| Crystal | Symmetry | Method | Result | experiment |
|---|---|---|---|---|
| tetragonal Hf8Mg | I4/mmm, no. 139 | DFT (r2SCAN) | energy above the convex hull 72 meV/atom; cohesive energy of the solid 5.78 eV/atom; DOS at the Fermi level 0.74 per eV per atom; unrenormalized Sommerfeld coefficient γ0 15.75 mJ/(mol K²); mass density 12.01 g cm⁻³; formation energy with SOC 0.070 eV/atom | - |
| monoclinic TaSnSe4 | C2/c, no. 15 | r²SCAN+rVV10 | energy above the convex hull 112 meV/atom; cohesive energy of the solid 4.35 eV/atom; DOS at the Fermi level 0.19 per eV per atom; unrenormalized Sommerfeld coefficient γ0 2.70 mJ/(mol K²); mass density 6.40 g cm⁻³; formation energy with SOC -0.576 eV/atom | - |
| monoclinic Cr3Tl2S6 | C2/m, no. 12 | DFT (r2SCAN) | energy above the convex hull 14 meV/atom; cohesive energy of the solid 3.80 eV/atom; DOS at the Fermi level 0.15 per eV per atom; unrenormalized Sommerfeld coefficient γ0 3.7 mJ/(mol K²); mass density 5.36 g cm⁻³; formation energy with SOC -0.829 eV/atom | - |
| Th2Zn17-type Co17Th2 | - | DFT (r2SCAN) | energy above the convex hull 0.0 meV/atom; cohesive energy of the solid 4.91 eV/atom; DOS at the Fermi level 1.02 per eV per atom; unrenormalized Sommerfeld coefficient γ0 45.6 mJ/(mol K²); mass density 9.96 g cm⁻³; formation energy with SOC -0.064 eV/atom | - |
| monoclinic Ir4Zr7Y3 | C2/m, no. 12 | DFT (r2SCAN) | energy above the convex hull 73 meV/atom; cohesive energy of the solid 6.39 eV/atom; DOS at the Fermi level 0.85 per eV per atom; unrenormalized Sommerfeld coefficient γ0 28.0 mJ/(mol K²); mass density 8.84 g cm⁻³; formation energy with SOC -0.625 eV/atom | - |
| monoclinic Pd5NiAs4 | C2/m, no. 12 | DFT (r2SCAN) | energy above the convex hull 77 meV/atom; cohesive energy of the solid 3.96 eV/atom; DOS at the Fermi level 0.37 per eV per atom; unrenormalized Sommerfeld coefficient γ0 8.8 mJ/(mol K²); mass density 9.17 g cm⁻³ | - |
| Mn2FeRu | F-43m | DFT (r2SCAN) | energy above the convex hull 108 meV/atom; cohesive energy of the solid 4.35 eV/atom; DOS at the Fermi level 0.86 per eV per atom; unrenormalized Sommerfeld coefficient γ0 8.12 mJ/(mol K²); mass density 8.14 g cm⁻³ | - |
| tetragonal Pd4IrSc5 | P4/mmm, no. 123 | DFT (r2SCAN) | energy above the convex hull 9 meV/atom; cohesive energy of the solid 5.32 eV/atom; DOS at the Fermi level 0.56 per eV per atom; unrenormalized Sommerfeld coefficient γ0 13.2 mJ/(mol K²); mass density 7.95 g cm⁻³; formation energy with SOC -0.946 eV/atom | - |
| Ca2In3Sn4 | C2/m | DFT (r2SCAN) | energy above the convex hull 85 meV/atom; cohesive energy of the solid 3.02 eV/atom; DOS at the Fermi level 0.37 per eV per atom; unrenormalized Sommerfeld coefficient γ0 7.74 mJ/(mol K²); mass density 6.14 g cm⁻³; formation energy with SOC -0.303 eV/atom | - |
| cubic Zr4AgS8 | F-43m, no. 216 | DFT (r2SCAN) | energy above the convex hull 19 meV/atom; cohesive energy of the solid 5.43 eV/atom; DOS at the Fermi level 0.31 per eV per atom; unrenormalized Sommerfeld coefficient γ0 9.6 mJ/(mol K²); mass density 4.03 g cm⁻³ | - |
| Ti2TaNb5 | I4/mmm | DFT (r2SCAN) | energy above the convex hull 45 meV/atom; cohesive energy of the solid 6.14 eV/atom; DOS at the Fermi level 1.33 per eV per atom; unrenormalized Sommerfeld coefficient γ0 25.04 mJ/(mol K²); mass density 8.64 g cm⁻³; formation energy with SOC 0.041 eV/atom | - |
| monoclinic Al4AuPt2 | C2/m, no. 12 | DFT (r2SCAN) | energy above the convex hull 115 meV/atom; cohesive energy of the solid 4.94 eV/atom; DOS at the Fermi level 0.30 per eV per atom; unrenormalized Sommerfeld coefficient γ0 5.04 mJ/(mol K²); mass density 9.59 g cm⁻³; formation energy with SOC -0.773 eV/atom | - |
| monoclinic Zn4Au2Sc3 | C2/m, no. 12 | DFT (r2SCAN) | energy above the convex hull 2 meV/atom; cohesive energy of the solid 3.34 eV/atom; DOS at the Fermi level 0.47 per eV per atom; unrenormalized Sommerfeld coefficient γ0 9.99 mJ/(mol K²); mass density 8.30 g cm⁻³; formation energy with SOC -0.600 eV/atom | - |
| tetragonal ThNa2KF8 | I-4m2, no. 119 | DFT (r2SCAN) | energy above the convex hull 91 meV/atom; cohesive energy of the solid 4.64 eV/atom; DOS at the Fermi level 0.62 per eV per atom; unrenormalized Sommerfeld coefficient γ0 17.4 mJ/(mol K²); mass density 4.23 g cm⁻³; formation energy with SOC -3.309 eV/atom | - |
| rhombohedral K7N12Cl | R-3, no. 148 | DFT (r2SCAN) | energy above the convex hull 44 meV/atom; cohesive energy of the solid 3.60 eV/atom; DOS at the Fermi level 0.40 per eV per atom; unrenormalized Sommerfeld coefficient γ0 19.0 mJ/(mol K²); mass density 1.89 g cm⁻³ | - |
| tetragonal ZnRh5Y2B2 | P4/mbm, no. 127 | DFT (r2SCAN) | energy above the convex hull 0.0 meV/atom; cohesive energy of the solid 5.73 eV/atom; DOS at the Fermi level 0.41 per eV per atom; unrenormalized Sommerfeld coefficient γ0 9.6 mJ/(mol K²); mass density 9.16 g cm⁻³ | - |
| orthorhombic Sn2PdYb | Cmcm, no. 63 | DFT (r2SCAN) | energy above the convex hull 0.0 meV/atom; cohesive energy of the solid 3.86 eV/atom; DOS at the Fermi level 0.49 per eV per atom; unrenormalized Sommerfeld coefficient γ0 4.64 mJ/(mol K²); mass density 9.46 g cm⁻³; formation energy with SOC -0.692 eV/atom | - |
| orthorhombic NiY2Ge3 | Pmm2, no. 25 | DFT (r2SCAN) | energy above the convex hull 43 meV/atom; cohesive energy of the solid 4.87 eV/atom; DOS at the Fermi level 0.41 per eV per atom; unrenormalized Sommerfeld coefficient γ0 5.82 mJ/(mol K²); mass density 6.38 g cm⁻³ | - |
| Zr2Mn3 | Fdd2 | DFT (r2SCAN) | energy above the convex hull 108 meV/atom; cohesive energy of the solid 4.26 eV/atom; DOS at the Fermi level 0.77 per eV per atom; unrenormalized Sommerfeld coefficient γ0 9.10 mJ/(mol K²); mass density 6.40 g cm⁻³ | - |
| hexagonal In2TlMg3La3 | P-62m, no. 189 | DFT (r2SCAN) | energy above the convex hull 1 meV/atom; cohesive energy of the solid 3.17 eV/atom; DOS at the Fermi level 0.13 per eV per atom; unrenormalized Sommerfeld coefficient γ0 2.79 mJ/(mol K²); mass density 5.94 g cm⁻³; formation energy with SOC -0.538 eV/atom | - |
| orthorhombic PtNi2 | Immm, no. 71 | DFT (r2SCAN) | energy above the convex hull 15 meV/atom; cohesive energy of the solid 5.08 eV/atom; DOS at the Fermi level 1.12 per eV per atom; unrenormalized Sommerfeld coefficient γ0 7.92 mJ/(mol K²); mass density 14.04 g cm⁻³; formation energy with SOC -0.087 eV/atom | - |
| La6RhTe2 | P-62m | r²SCAN+rVV10 | energy above the convex hull 13 meV/atom; cohesive energy of the solid 5.04 eV/atom; DOS at the Fermi level 0.72 per eV per atom; unrenormalized Sommerfeld coefficient γ0 15.39 mJ/(mol K²); mass density 7.26 g cm⁻³; formation energy with SOC -1.011 eV/atom | - |
| tetragonal Bi2ZrSc3 | P-4m2, no. 115 | DFT (r2SCAN) | energy above the convex hull 20 meV/atom; cohesive energy of the solid 4.33 eV/atom; DOS at the Fermi level 0.81 per eV per atom; unrenormalized Sommerfeld coefficient γ0 11.52 mJ/(mol K²); mass density 7.28 g cm⁻³; formation energy with SOC -0.573 eV/atom | - |
| tetragonal Pd3NiLa2As4 | P-4m2, no. 115 | DFT (r2SCAN) | energy above the convex hull 56 meV/atom; cohesive energy of the solid 4.58 eV/atom; DOS at the Fermi level 0.33 per eV per atom; unrenormalized Sommerfeld coefficient γ0 7.9 mJ/(mol K²); mass density 8.28 g cm⁻³ | - |
| type-II clathrate Na2CsGe17 | - | DFT (r2SCAN) | energy above the convex hull 3 meV/atom; cohesive energy of the solid 3.51 eV/atom; DOS at the Fermi level 0.31 per eV per atom; unrenormalized Sommerfeld coefficient γ0 14.4 mJ/(mol K²); mass density 4.98 g cm⁻³ | - |
| cubic Zr2AgS4 | Fd-3m, no. 227 | DFT (r2SCAN) | energy above the convex hull 49 meV/atom; cohesive energy of the solid 5.21 eV/atom; DOS at the Fermi level 0.51 per eV per atom; unrenormalized Sommerfeld coefficient γ0 8.47 mJ/(mol K²); mass density 4.51 g cm⁻³ | - |
| rhombohedral Fe9Hf2Sc | R-3m, no. 166 | DFT (r2SCAN) | energy above the convex hull 35 meV/atom; cohesive energy of the solid 5.04 eV/atom; DOS at the Fermi level 0.47 per eV per atom; unrenormalized Sommerfeld coefficient γ0 13.3 mJ/(mol K²); mass density 8.90 g cm⁻³; formation energy with SOC -0.145 eV/atom | - |
| orthorhombic Bi4RbS6 | Cmcm, no. 63 | r²SCAN+rVV10 | energy above the convex hull 52 meV/atom; cohesive energy of the solid 3.25 eV/atom; DOS at the Fermi level 0.16 per eV per atom; unrenormalized Sommerfeld coefficient γ0 4.1 mJ/(mol K²); mass density 6.26 g cm⁻³; formation energy with SOC -0.492 eV/atom | - |
| Mn7SnN2 | P4/mmm | DFT (r2SCAN) | energy above the convex hull 0.0 meV/atom; cohesive energy of the solid 3.87 eV/atom; DOS at the Fermi level 0.47 per eV per atom; unrenormalized Sommerfeld coefficient γ0 11.1 mJ/(mol K²); mass density 6.71 g cm⁻³; formation energy with SOC -0.322 eV/atom | - |
| Dy2Ni2Al | Immm | DFT (r2SCAN) | energy above the convex hull 0.0 meV/atom; DOS at the Fermi level 0.56 per eV per atom; unrenormalized Sommerfeld coefficient γ0 6.60 mJ/(mol K²); mass density 8.48 g cm⁻³ | - |
| monoclinic Bi3Ni | P2_1/m, no. 11 | r²SCAN+rVV10 | energy above the convex hull 74 meV/atom; cohesive energy of the solid 3.07 eV/atom; DOS at the Fermi level 0.44 per eV per atom; unrenormalized Sommerfeld coefficient γ0 4.12 mJ/(mol K²); mass density 10.89 g cm⁻³; formation energy with SOC 0.102 eV/atom | Bi3Ni (Pnma): density 10.9 g/cm³ (single crystal, X-ray density, X-ray diffraction); Bi3Ni (Pnma): Sommerfeld coefficient 11.08 mJ/(mol K²) (from the low-temperature heat capacity, on a polycrystal), formation enthalpy -8.001 kJ/mol (298.15 K, solution calorimetry in liquid Bi) |
| orthorhombic GaCu3Y4 | Pmm2, no. 25 | DFT (r2SCAN) | energy above the convex hull 38 meV/atom; cohesive energy of the solid 4.21 eV/atom; DOS at the Fermi level 0.76 per eV per atom; unrenormalized Sommerfeld coefficient γ0 14.40 mJ/(mol K²); mass density 5.77 g cm⁻³ | - |